First-principles data

| formula | space group | case | method | remark | result | experimental value |
|---|---|---|---|---|---|---|
| Cs2LiScBi2 | Ibam, no. 72 | - | r2SCAN+rVV10 | - | formation energy per atom -0.75 eV atom⁻¹ | - |
| monoclinic thallium thiogallate | C2/c, no. 15 | - | r2SCAN+rVV10 | - | electron effective mass 0.41 m0 | - |
| BaMgS2 | Pnma | - | r2SCAN+rVV10 shifted to the HSE06 gap | - | n∞ 2.10; electronic dielectric constant 4.41; real refractive index (589 nm) 2.17; Δn (long-wavelength limit) 0.026; birefringence at a wavelength of 589 nm 0.027; Abbe coefficient 21 | - |
| Pt6AuB3 | P1 | - | r²SCAN | - | maximum ρλ over the transport axes 20.5 ×10⁻¹⁶ Ω m² | - |
| LaY3Cr4O12 | Pm, no. 6 | - | r2SCAN+U | - | largest sphere-integrated spin magnetisation 2.37 Bohr magnetons; mean spin splitting ⟨ΔEs⟩ of the filled bands (topmost 1 eV) 0.018 eV; average spin splitting in the lowest 1 eV of unoccupied states 0.013 eV; ΔE (lowest non-altermagnetic order minus lowest altermagnetic order) 1.8 meV per magnetic atom | - |
| MgMnSi | P4/nmm, no. 129 | - | r²SCAN | metallic, and in good metals electrons carry most of the heat | bulk modulus divided by modulus of rigidity 1.47; longitudinal wave speed cL 6.16 km/s; transverse acoustic velocity 3.68 km/s; Debye velocity 4.07 km/s; ΘD 474 K; lower limit of lattice thermal conductivity 1.2 W/m·K | - |
| GaAl7O12 | R-3, no. 148 | - | r²SCAN | - | shear modulus 155 GPa; Young's modulus E 386 GPa; negative ratio of transverse to axial strain 0.25; ρ_calc 4.33 g/cm3; B 253 GPa; universal elastic anisotropy index 0.16 | - |
| K3Sr2MoO6 | C2/m, no. 12 | - | r2SCAN+U | - | energy above hull (E_hull) 37 meV per atom; ρ_calc 4.14 g/cm3 | - |
| TaMoSe | P4/nmm, no. 129 | - | rev-vdW-DF2 | - | ρ_calc 10.74 g/cm3; energy relative to competing phases 153 meV per atom; D(EF) 0.59 per eV per atom | - |
| Cs3NpF7 | Cm | - | r2SCAN+U | - | F 2p orbital occupancy per atom 5.6; centroid of the occupied F 2p PDOS (E_VBM = 0) -3.18 eV | - |
| tellurium disulfide | C2, no. 5 | - | r2SCAN+rVV10 and r2SCAN | - | wavenumber of the most intense Raman band 164 cm⁻¹; area percentage of the strongest Raman peak 42; Raman efficiency of the strongest peak 21000 ×10⁻⁹ per cm per sr; total Raman scattering efficiency 51000 ×10⁻⁹ per cm per sr; average electronic permittivity εel 8.96 | - |
| CoNi3Ga4 | I4/mmm, no. 139 | - | r²SCAN | - | fractional change in magnetic moment per fractional change in volume 1.11; B 172 GPa | - |
| Zn2MnTa2O8 | C2/c, no. 15 | Zn diffusion via vacancies, ion charge: 2, path: the easiest | HSE06 on a learned potential's paths | - | activation barrier for hopping 0.69 eV | - |
| C5H4CdN10 | P-1, no. 2 | - | r2SCAN+rVV10 | - | energy offset between the first and second valence bands 0.03 eV | - |
| zirconium orthogermanate | I4_1/amd, no. 141 | - | r²SCAN | - | formation energy per atom -2.78 eV atom⁻¹ | - |
| Hf3VPd4Sn4 | P-43m, no. 215 | (311)-oriented surface | r²SCAN | - | surface energy γ 1.69 J/m2 | - |
| TcRu3 | P6_3/mmc, no. 194 | - | r²SCAN | - | N_4d(EF) of Tc in states/(eV·Tc atom) 0.60; N_4d(EF) of Ru in states/(eV·Ru atom) 0.69 | - |
| zinc-blende gallium monoarsenide | F-43m, no. 216 | complex formed by a vacancy on the Ga sublattice and Be at the Ga position | r²SCAN | Be_Ga–v_Ga can rearrange into a lower defect | ε(−/2−) − Ev 0.27 eV; ε(2−/3−) − Ev 0.51 eV; ε(3−/4−) − Ev 1.04 eV | - |
| L12 uranium trialuminide | - | - | PBE0 | in its own antiferromagnetic order | net magnetic moment μ 0.00 μB/atom | - |
| Sc2TiAuO | P4/mmm, no. 123 | - | r²SCAN | - | K0 138 GPa | - |
| potassium metaniobate | P4mm, no. 99 | - | G0W0+BSE | - | binding energy Eb of the lowest-energy direct exciton 0.530 eV; spectral position of the lowest-energy bright exciton 3.348 eV; refractive index at 589 nm including excitonic effects 2.413 | KNbO3 (Amm2): refractive index = 2.3 |
| Cu2ZnSiTe3S | Cm, no. 8 | - | r²SCAN | - | formation energy per atom -0.31 eV atom⁻¹ | - |
| ZrSiO4 glass | - | N at an interstitial site, mean over sites, Fermi level at the valence band's top, against N2 molecules | HSE | this method failed its lab check; a learned potential made the glass | formation energy in charge state +1 1.17 eV; formation energy in charge state 0 3.62 eV; formation energy in charge state -1 6.54 eV; formation energy in charge state -2 10.50 eV; formation energy in charge state -3 13.61 eV | - |
| magnesium monosulfide | Cmcm, no. 63 | - | r2SCAN+rVV10 | - | electron effective mass 0.52 m0 | - |
| La3Ni2Pd2Ge4 | Immm, no. 71 | - | r²SCAN | - | N_5d(EF) of La in states/(eV·La atom) 0.77; N_4f(EF) of La in states/(eV·La atom) 0.089; N_3d(EF) of Ni in states/(eV·Ni atom) 0.76; N_4d(EF) of Pd in states/(eV·Pd atom) 0.22; N_4s(EF) of Ge in states/(eV·Ge atom) 0.023; N_4p(EF) of Ge in states/(eV·Ge atom) 0.51 | - |
| KInS2 | R-3m | - | r²SCAN | - | mean atomic volume 24.0 Å³ per atom | KInS2 (C2/c): volume = 27.91 Å³/atom (diffraction) |
| CsCaAs | P4/nmm, no. 129 | - | r2SCAN+rVV10 shifted to the HSE06 gap | - | calculated absorption onset relative to the band gap 0.26 eV; direct-transition absorption onset at α = 10 × 10⁴ cm⁻¹ 2.91 eV; α_dir(589 nm) 0.00 per μm; ideal solar cell efficiency η (thickness L = 0.5 μm, direct absorption) 9.9 % | - |
| hexagonal Th2Co7 | - | - | r²SCAN | - | ⟨q_Bader⟩(Th) 1.39 e; ⟨q_Bader⟩(Co) -0.40 e | - |
| Hg4Te3Se | Pmn21 | (100) surface, ending in Hg2TeSe over Hg2Te2 and, on the other side, ending in Hg2Te2 over Hg2TeSe | r2SCAN+rVV10 | - | average surface formation energy 0.23 J/m2; average tensile surface stress (τ11 + τ22)/2 0.2 N/m | - |
| Ta2C (0001)/AgInS2 (110) stack | - | - | r2SCAN+rVV10 with HSE06 band edges | this method failed a lab check: a barrier's change between two metals on one substrate | barrier height ΦBn -0.12 eV; barrier height ΦBp 1.57 eV | - |
| 1T-vanadium(IV) selenide | - | +4.5% shear strain between [1-100] and [11-20] | LDA | doubtful | lowest ω_opt(Γ) (< 0 if imaginary) 150.7 cm⁻¹ | - |
| Cs2Rb2ZnAs2 | R-3m, no. 166 | - | r2SCAN+rVV10 shifted to the HSE06 gap | - | ordinary-ray index of refraction at a wavelength of 589 nm 2.54; index of refraction for c-polarized light (589 nm) 3.25 | - |